Calculations on In$_{5}$AgY [P4/mmm] with DFT (r2SCAN) yield an incompressibility of 59 GPa.
Calculations on FeNaI$_{4}$ [I-4] with r2SCAN+U+rVV10 yield an energy above the ground-state hull of 102 meV/atom, a theoretical density of 3.82 g cm⁻³ and a formation energy with SOC of -0.594 eV per atom.
Calculations on Ga$_{4}$InN$_{2}$As$_{3}$ [R3m] with PET-OMat-S (machine-learned potential) (remark: without LO-TO splitting) yield a top zone-centre optical mode of 565 cm^-1.
With MACE-MPA-0 (machine-learned potential), we obtain for TiCoNiAl [P4222] an incompressibility of 164 GPa.
Calculations on Ag3O [P21/m] with DFT (r2SCAN) yield an optical dielectric constant (real part, 633 nm) of 4.7 and an imaginary part of the dielectric function at 633 nm of 8.9.
Calculations on PdBaS$_{2}$ [Cmcm] with r2SCAN + SOC (remark: The undoped crystal's own electrons and holes change the coefficient by 10 μV/K or more up to 10¹⁸ per cm³ at 300 K, up to 10¹⁹ at 600 K and up to 10²⁰ at 900 K, and the second set's often at heavier doping and lower temperature too. Those values, of which some even have their sign reversed, hang on the gap, and on giving electrons and holes the same relaxation time. r2SCAN usually makes a gap too narrow. HSE06 gives these bands a gap of 1.19 eV) yield a Seebeck coefficient α at 300 K without doping of -180 μV K⁻¹, a Seebeck coefficient α at 600 K without doping of -118 μV K⁻¹ and a Seebeck coefficient α at 900 K without doping of -115 μV K⁻¹.
With DFT (r2SCAN), we obtain for CuPdMg [Cm] a closest Cu–Cu contact distance of 2.58 Å, a nearest-neighbour Mg–Cu distance of 2.62 Å and a nearest-neighbour Pd–Cu distance of 2.62 Å.
Calculations on MoV$_{2}$Se$_{6}$ [C2/m] with r2SCAN+D3(BJ) yield a formation energy from the elements of -0.72 eV per atom.
Calculations on Pd$_{2}$NiTa [I4/mmm] with DFT (r2SCAN) yield a mean Bader effective charge Q$_{B}$ of Ta of 1.51 e, a mean Bader effective charge Q$_{B}$ of Ni of -0.27 e and a mean Bader effective charge Q$_{B}$ of Pd of -0.62 e.
With DFT (r2SCAN), we obtain for TlAsTeO$_{6}$ [Imma] a magnetization M of 0.00 μ_B/atom.
With DFT (LDA), we obtain for GaNi$_{2}$Co [P4/mmm] (using the PtNi$_{2}$Ga cell parameters) a magnetization M of 0.47 μ_B/atom.
With DFT (r2SCAN), we obtain for Pt$_{9}$CoCr$_{2}$ [P4/mmm] a density of electronic states at ε$_{F}$ of 1.06 per eV per atom.
With DFT (r2SCAN), we obtain for Ca6MgAg5 [P2/m] a 4d orbital population per Ag atom (occupied states) of 9.9 and an E$_{F}$-referenced center of mass of the occupied Ag 4d partial DOS of -4.95 eV.
With r2SCAN+rVV10 with HSE06 band edges, we obtain for an interstitial arsenic atom (As$_{i}$) in h-boron nitride [P6$_{3}$/mmc] a PL FWHM (300 K, hole capture, initial charge -1) of 0.62 eV.
Calculations on the zinc-vacancy pair (Zn$_{Cu}$–Vac$_{Cu}$) in cuprite copper(I) oxide with hybrid DFT (HSE06) yield an E$_{bind}$ (Fermi level in the middle of the gap, positive means attraction) of 1.52 eV and an E$_{bind}$ (Fermi level at the conduction band minimum, positive means attraction) of 0.86 eV.
Calculations on C$_{12}$H$_{13}$NO$_{3}$RuSi [P-1] with r2SCAN+rVV10 yield a Ru quadrupolar coupling magnitude of 196 MHz, a frequency of the uppermost Ru NQR line of 56.8 MHz, a V$_{zz}$ at the Si nucleus of 2.71 ×10²¹ V/m² and an asymmetry parameter η of the Si EFG tensor of 0.47.
With DFT (r2SCAN), we obtain for La$_{4}$O$_{4}$Se$_{2}$S [Amm2] a largest squared electromechanical coupling factor for thickness-shear vibration of 19.2 %, a maximum e$_{31}$,f of 1.63 C/m² and a largest energy harvesting figure of merit e$_{31}$,f²/ε of 8.4 GPa.
Calculations on BaSrAl4 [Imm2] with DFT (r2SCAN) yield a reflectivity for light of wavelength 450 nm of 62 %, a reflectivity for light of wavelength 550 nm of 61 %, a reflectivity for light of wavelength 633 nm of 57 % and a reflectivity for light of wavelength 650 nm of 57 %.
Calculations on AlGa$_{7}$P$_{8}$ [F-43m] with r2SCAN + SOC yield a Seebeck coefficient S (undoped, DOS scattering, 900 K) of -90 μV K⁻¹.
Calculations on Tl3Re2OBr10 [I4/mmm] with r2SCAN+rVV10 yield a 2p orbital population per O atom (occupied states) of 4.6, an occupied O 2p band centre relative to the VBM of -6.05 eV, a 4p orbital population per Br atom (occupied states) of 5.3 and an occupied Br 4p band centre relative to the VBM of -2.60 eV.
Experiment gives Zr2Co (I4/mcm) a formation enthalpy of -79.3 kJ/mol, or -0.274 eV per atom (by direct synthesis calorimetry). With PET-OMat-S (machine-learned potential), we obtain for Zr2Co [I4/mcm] a formation energy from the elements of -0.26 eV per atom.
Calculations on Sr2GaTaO6 [I4/m] with DFT (r2SCAN) yield a self-trapped electron level depth of 1.59 eV, a self-trapping energy E$_{ST}$ for electrons of 0.56 eV and an E$_{ST}$ (electron localised on a metal or metalloid) of 0.56 eV.
With DFT (r2SCAN), we obtain for YScMg6 [P4/mmm] a closest Mg–Mg contact distance of 3.08 Å, a nearest-neighbour Sc–Mg distance of 3.08 Å and a nearest-neighbour Y–Mg distance of 3.17 Å.
Calculations on spinel In$_{5}$AgS$_{8}$ with DFT (r2SCAN) yield a formation energy from the elements of -0.72 eV per atom.
With DFT (r2SCAN), we obtain for Ni3Sn-type SnMn$_{3}$ a volume-normalised absorption cross-section of a small spherical particle in water over 400–700 nm of 17 μm²/μm³ and a volume-normalised absorption cross-section of a small spherical particle in water over 700–1350 nm of 5.6 μm²/μm³.
Calculations on gallium arsenate (GaAsO$_{4}$) [Imma] with r2SCAN+rVV10 yield an electron band mass of 0.27 m_e.
With PBEsol + SOC, we obtain for Bi$_{2}$Zr$_{6}$P [P-62m] a ħω_p,a of 1.8 eV and an ω$_{p}$ (E ∥ c) of 2.8 eV.
Calculations on PtNiTi$_{4}$ [P4/nmm] (2/2 SL) with PET-OMat-S (machine-learned potential) yield a formation energy from the elements of -0.49 eV per atom.
With DFT (r2SCAN), we obtain for Ba2CaZn6 [P6/mmm] a 5p orbital population per Ba atom (occupied states) of 6.0, an E$_{F}$-referenced center of mass of the occupied Ba 5p partial DOS of -13.76 eV, a 3d orbital population per Zn atom (occupied states) of 10 and an E$_{F}$-referenced center of mass of the occupied Zn 3d partial DOS of -7.35 eV.
Calculations on cubic FeKRb$_{2}$F$_{6}$ with r2SCAN+U yield a ratio of bulk modulus to shear modulus of 2.36, a longitudinal elastic wave velocity (v$_{l}$) of 4.26 km/s, a S-wave velocity V$_{S}$ of 2.22 km/s, a mean sound velocity v$_{m}$ of 2.48 km/s, a T$_{D}$ of 284 K and a κ$_{L}$,min of 0.72 W m-1 K-1.
With DD-r2SCANH+SOC, we obtain for Ca$_{2}$RbCl$_{5}$ [Immm] (shear strain of +1.2% between the [010] and [100] directions) a calculated band gap of 8.07 eV.
Calculations on C5FeSe5 [C2/c] with hybrid DFT (HSE06) yield a calculated direct gap E$_{g}$,dir of 2.414 eV and a directional harmonic mean hole mass ⟨1/m$_{h}$*⟩⁻¹ of 1.089 m_e.